Calculated properties

DFT (r2SCAN) run on Hf3Zr2Al (#65) finished: energy above hull (E_hull) = 69 meV/atom, crystal binding energy relative to isolated atoms = 5.81 eV/atom, Fermi-level density of states = 0.94 per eV per atom, bare Sommerfeld coefficient = 13.32 mJ/(mol K²), ρ = 9.65 g/cm^3, ΔH_f (incl. SOC) = -0.137 eV/atom
DFT (r2SCAN) run on Pd2Pt5Ag (#55) finished: energy above hull (E_hull) = 33 meV/atom, crystal binding energy relative to isolated atoms = 4.95 eV/atom, Fermi-level density of states = 1.50 per eV per atom, bare Sommerfeld coefficient = 28.24 mJ/(mol K²), ρ = 17.5 g/cm^3, ΔH_f (incl. SOC) = -0.015 eV/atom
DFT (r2SCAN) run on LiPa2O5 (#15) finished: energy above hull (E_hull) = 55 meV/atom, crystal binding energy relative to isolated atoms = 7.08 eV/atom, Fermi-level density of states = 0.26 per eV per atom, bare Sommerfeld coefficient = 4.88 mJ/(mol K²), ρ = 9.56 g/cm^3, ΔH_f (incl. SOC) = -3.534 eV/atom
r2SCAN+rVV10 run on CoVTe2 (Cmce) finished: energy above hull (E_hull) = 115 meV/atom, crystal binding energy relative to isolated atoms = 4.03 eV/atom, Fermi-level density of states = 0.37 per eV per atom, bare Sommerfeld coefficient = 3.48 mJ/(mol K²), ρ = 6.80 g/cm^3, ΔH_f (incl. SOC) = -0.289 eV/atom
DFT (r2SCAN) run on Ba4Bi3CuO12 (#229) finished: energy above hull (E_hull) = 18 meV/atom, crystal binding energy relative to isolated atoms = 4.54 eV/atom, Fermi-level density of states = 0.13 per eV per atom, bare Sommerfeld coefficient = 6.0 mJ/(mol K²), ρ = 7.79 g/cm^3, ΔH_f (incl. SOC) = -1.817 eV/atom
DFT (r2SCAN) run on LaPd2Ga2 (P4/nmm) finished: energy above hull (E_hull) = 0.0 meV/atom, crystal binding energy relative to isolated atoms = 4.43 eV/atom, Fermi-level density of states = 0.65 per eV per atom, bare Sommerfeld coefficient = 7.60 mJ/(mol K²), ρ = 8.32 g/cm^3
DFT (r2SCAN) run on Ba2PdAu3Zn4 (#115) finished: energy above hull (E_hull) = 33 meV/atom, crystal binding energy relative to isolated atoms = 2.98 eV/atom, Fermi-level density of states = 0.47 per eV per atom, bare Sommerfeld coefficient = 11.0 mJ/(mol K²), ρ = 9.22 g/cm^3, ΔH_f (incl. SOC) = -0.555 eV/atom
DFT (r2SCAN) run on BaRh2P2 (#139) finished: energy above hull (E_hull) = 0.0 meV/atom, crystal binding energy relative to isolated atoms = 5.04 eV/atom, Fermi-level density of states = 0.66 per eV per atom, bare Sommerfeld coefficient = 7.75 mJ/(mol K²), ρ = 6.78 g/cm^3 [expt.: Sommerfeld coefficient = 9.2 mJ/(mol K²) (from 0.5 to 1.0 K, by heat capacity, on single crystals)]
DFT (r2SCAN) run on AgGaAl4 (P2/c) finished: energy above hull (E_hull) = 104 meV/atom, crystal binding energy relative to isolated atoms = 3.26 eV/atom, Fermi-level density of states = 0.34 per eV per atom, bare Sommerfeld coefficient = 4.86 mJ/(mol K²), ρ = 4.74 g/cm^3
r2SCAN+U+rVV10 run on V2WI12 (C2/m) finished: energy above hull (E_hull) = 80 meV/atom, Fermi-level density of states = 0.42 per eV per atom, bare Sommerfeld coefficient = 14.8 mJ/(mol K²), ρ = 5.65 g/cm^3, Fermi-level density of states g(E_F) in the presence of SOC = 0.40 per eV per atom
DFT (r2SCAN) run on Ti2Rh5Pt (#55) finished: energy above hull (E_hull) = 0.0 meV/atom, crystal binding energy relative to isolated atoms = 6.03 eV/atom, Fermi-level density of states = 0.62 per eV per atom, bare Sommerfeld coefficient = 11.68 mJ/(mol K²), ρ = 11.86 g/cm^3, ΔH_f (incl. SOC) = -0.744 eV/atom
DFT (r2SCAN) run on Zn17Al2 (R-3m) finished: energy above hull (E_hull) = 113 meV/atom, crystal binding energy relative to isolated atoms = 1.58 eV/atom, Fermi-level density of states = 0.32 per eV per atom, bare Sommerfeld coefficient = 14.2 mJ/(mol K²), ρ = 6.58 g/cm^3
DFT (r2SCAN) run on TiPt2Zn2Ga (Pmc21) finished: energy above hull (E_hull) = 82 meV/atom, crystal binding energy relative to isolated atoms = 4.27 eV/atom, Fermi-level density of states = 0.30 per eV per atom, bare Sommerfeld coefficient = 4.32 mJ/(mol K²), ρ = 11.51 g/cm^3, ΔH_f (incl. SOC) = -0.618 eV/atom
DFT (r2SCAN) run on IrPtSi4 (#141) finished: energy above hull (E_hull) = 0.0 meV/atom, crystal binding energy relative to isolated atoms = 5.78 eV/atom, Fermi-level density of states = 0.20 per eV per atom, bare Sommerfeld coefficient = 2.88 mJ/(mol K²), ρ = 8.88 g/cm^3, ΔH_f (incl. SOC) = -0.531 eV/atom
DFT (r2SCAN) run on PuNi (#63) finished: energy above hull (E_hull) = 29 meV/atom, crystal binding energy relative to isolated atoms = 4.15 eV/atom, bare Sommerfeld coefficient = 7.34 mJ/(mol K²), ρ = 12.82 g/cm^3, ΔH_f (incl. SOC) = -0.233 eV/atom [expt.: density = 12.9 g/cm³ (TlI type, X-ray)]
DFT (r2SCAN) run on Mg2FeRh5Si2 (P4/mbm) finished: energy above hull (E_hull) = 74 meV/atom, crystal binding energy relative to isolated atoms = 5.10 eV/atom, Fermi-level density of states = 0.24 per eV per atom, bare Sommerfeld coefficient = 5.7 mJ/(mol K²), ρ = 7.74 g/cm^3
DFT (r2SCAN) run on Y3Mg3RhPdCu (P-6) finished: energy above hull (E_hull) = 0.0 meV/atom, crystal binding energy relative to isolated atoms = 3.96 eV/atom, Fermi-level density of states = 0.75 per eV per atom, bare Sommerfeld coefficient = 15.93 mJ/(mol K²), ρ = 5.35 g/cm^3
DFT (r2SCAN) run on YPd5Ag2 (#139) finished: energy above hull (E_hull) = 8 meV/atom, crystal binding energy relative to isolated atoms = 4.27 eV/atom, Fermi-level density of states = 0.33 per eV per atom, bare Sommerfeld coefficient = 6.24 mJ/(mol K²), ρ = 10.43 g/cm^3
DFT (r2SCAN) run on Nb5Cr4Al (#123) finished: energy above hull (E_hull) = 192 meV/atom, crystal binding energy relative to isolated atoms = 4.88 eV/atom, Fermi-level density of states = 0.59 per eV per atom, bare Sommerfeld coefficient = 14.0 mJ/(mol K²), ρ = 7.61 g/cm^3
DFT (r2SCAN) run on ZrTiPd6 (#123) finished: energy above hull (E_hull) = 17 meV/atom, crystal binding energy relative to isolated atoms = 5.11 eV/atom, Fermi-level density of states = 0.23 per eV per atom, bare Sommerfeld coefficient = 4.24 mJ/(mol K²), ρ = 10.5 g/cm^3
r2SCAN+rVV10 run on Nb2NiSe6 (#12) finished: energy above hull (E_hull) = 14 meV/atom, crystal binding energy relative to isolated atoms = 4.64 eV/atom, Fermi-level density of states = 0.20 per eV per atom, bare Sommerfeld coefficient = 4.23 mJ/(mol K²), ρ = 6.09 g/cm^3
DFT (r2SCAN) run on Hf5Sb9 (#85) finished: energy above hull (E_hull) = 0.0 meV/atom, crystal binding energy relative to isolated atoms = 4.41 eV/atom, Fermi-level density of states = 0.36 per eV per atom, bare Sommerfeld coefficient = 11.8 mJ/(mol K²), ρ = 9.76 g/cm^3, ΔH_f (incl. SOC) = -0.500 eV/atom
DFT (r2SCAN) run on ScMg2Pd (#63) finished: energy above hull (E_hull) = 16 meV/atom, crystal binding energy relative to isolated atoms = 3.34 eV/atom, Fermi-level density of states = 0.56 per eV per atom, bare Sommerfeld coefficient = 5.28 mJ/(mol K²), ρ = 4.12 g/cm^3
DFT (r2SCAN) run on Hf7As2P2 (#44) finished: energy above hull (E_hull) = 24 meV/atom, crystal binding energy relative to isolated atoms = 6.23 eV/atom, Fermi-level density of states = 0.52 per eV per atom, bare Sommerfeld coefficient = 13.6 mJ/(mol K²), ρ = 11.81 g/cm^3, ΔH_f (incl. SOC) = -1.046 eV/atom